interface of Ga0.5In0.5Sb with In0.375Al0.625As0.5Sb0.5, (001) orientation, at the in-plane lattice constant of AlSb by HSE06 with spin–orbit coupling -> CBO (In0.375Al0.625As0.5Sb0.5 − Ga0.5In0.5Sb) 0.237 eV, VBO (Ga0.5In0.5Sb − In0.375Al0.625As0.5Sb0.5) 0.550 eV, calculated band gap of Ga0.5In0.5Sb 0.309 eV, calculated band gap of In0.375Al0.625As0.5Sb0.5 1.10 eV
NiTeZn in F-43m, cubic by MACE-MPA-0 (machine-learned potential) -> K_0 79 GPa
P63/mmc Mg(10-10) on Fm-3m SnTe(100) by r2SCAN+rVV10 (remark: this method failed a lab check: work of separation) -> work of interfacial separation 0.84 J m-2
BrHgI in Cmc2_1, orthorhombic, at p = 1 GPa by vdW-DF-C09 (remark: doubtful) -> calculated bandgap energy 1.31 eV [expt.: BrHgI (alloy, Cmc21) at ambient pressure: band gap 2.7 eV (approximate absorption edge from UV-vis diffuse reflectance)]
Pt9VZn2 in P4/mmm, tetragonal by r²SCAN -> abs(C_Q) for Zn 1.28 MHz, highest pure quadrupole resonance frequency of zinc 0.384 MHz
CrFeP2 in Pmn2_1, orthorhombic by r²SCAN -> Cr 3d electron count per atom (filled states) 5.3, occupied Cr 3d band center relative to the Fermi level -2.71 eV, Fe 3d electron count per atom (filled states) 6.9, occupied Fe 3d band center relative to the Fermi level -2.56 eV, P 3p electron count per atom (filled states) 3.6, occupied P 3p band center relative to the Fermi level -4.83 eV
Li2C2O4 (lithium oxalate) in P2_1/c, monoclinic, conduction electrons by HSE06 with spin–orbit coupling -> Seebeck coefficient α for a doping density of 1e+18/cm³ at 900 K -806 uV/K, Seebeck coefficient α for a doping density of 1e+19/cm³ at 900 K -608 uV/K, Seebeck coefficient α for a doping density of 1e+20/cm³ at 900 K -410 uV/K, Seebeck coefficient α for a doping density of 1e+21/cm³ at 900 K -213 uV/K
Mn8MoNb3Sn4 in Pm-3m, cubic, double counting: fixed, bands: r2scan, kelvin: 600 by r2SCAN+DMFT at 600 K with a fixed double counting, paramagnetic -> energy gap from paramagnetic DMFT 0.0 eV, largest long-lived local moment along one axis in paramagnetic DMFT 0.87 μ_B, highest DMFT-calculated instantaneous local moment along the quantization axis 2.20 μ_B